When an ultrathin sheet of ordered Sn0.5Ge0.5Te0.5Se0.5 is calculated with DFT (PBEsol) (remark: doubtful), the conduction band minimum below the vacuum level is 3.42 eV. When rhombohedral As2Au3CsK2 (space group R-3m, rhombohedral) is calculated with DFT (r2SCAN), the average volume per atom is 29.2 Å³/atom. We ran DFT (PBEsol) on trigonal ordered Hg0.5Zn0.5S (space group P3m1, trigonal) and found that its bulk modulus is 66 GPa. When hexagonal AuCTa2 (space group P6_3/mmc, hexagonal) is calculated with phonons alone in r2SCAN, at 300 K, the electron mean free path λ at 300 K (r2SCAN) is 5.8 nm. When rhombohedral InNaS2 (space group R-3m, rhombohedral) is calculated with DFT (PBEsol), the average volume per atom is 20.7 Å³/atom. Experiment gives it a volume of 20.76 Å³/atom (diffraction). When orthorhombic BrCu5Te2 (space group Pnma, orthorhombic) is calculated with a learned potential, quasi-harmonic to first order, on a structure that the potential relaxed and DFT didn't, the average linear thermal expansion coefficient at 300 K (machine-learning potential) is 16.8 ppm/K, the thermodynamic Grüneisen parameter at 300 K computed with a machine-learned interatomic potential is 1.16, the MLIP-predicted isochoric thermal pressure coefficient at 300 K is 2.48 MPa/K, the a-axis CTE at 300 K (MLIP) is 11.4 ppm/K, the coefficient of thermal expansion in the b direction at 300 K calculated with a machine learning interatomic potential is 32.8 ppm/K and the MLIP-predicted c-axis CTE at 300 K is 6.3 ppm/K. We ran hybrid DFT (HSE06) on ideal beta-cristobalite GeO2 (space group Fd-3m) and found that its theoretical minimum direct energy gap is 5.01 eV and its ρ is 2.80 g/cm^3. Experiment gives GeO2 (amorphous) a density of 3.629 g/cm³. Experiment gives GeO2 (rutile, P42/mnm) a band gap of 4.6 eV (single crystal, spectroscopic ellipsometry). When Li2MoRuAl4 (space group Cmmm) is calculated with DFT (r2SCAN), the ΔE_f is -0.27 eV/atom. When monoclinic HfLi2Rb2Se4 (space group C2/m, monoclinic) is calculated with DFT (r2SCAN), the theoretical minimum direct energy gap is 1.45 eV. We ran DFT (r2SCAN) on tetragonal Mg2N2Zn (space group I4/mmm, tetragonal) and found that its ρ is 2.97 g/cm^3 and its cohesive energy of the solid is 3.57 eV/atom. When rhombohedral Cu3H6Ir (space group R-3c, rhombohedral) is calculated with DFT (r2SCAN), the ρ is 8.12 g/cm^3 and the cohesive energy of the solid is 3.20 eV/atom. We ran PET-MAD-S 1.6 (machine-learned potential) on rhombohedral ordered Ga0.5Al0.5N (space group R-3m, rhombohedral) (under uniaxial strain of +0.8% in the [0001] direction) and found that its strain energy is 1.019 meV per atom and its uniaxial normal stress (compression negative) is 4.694 GPa.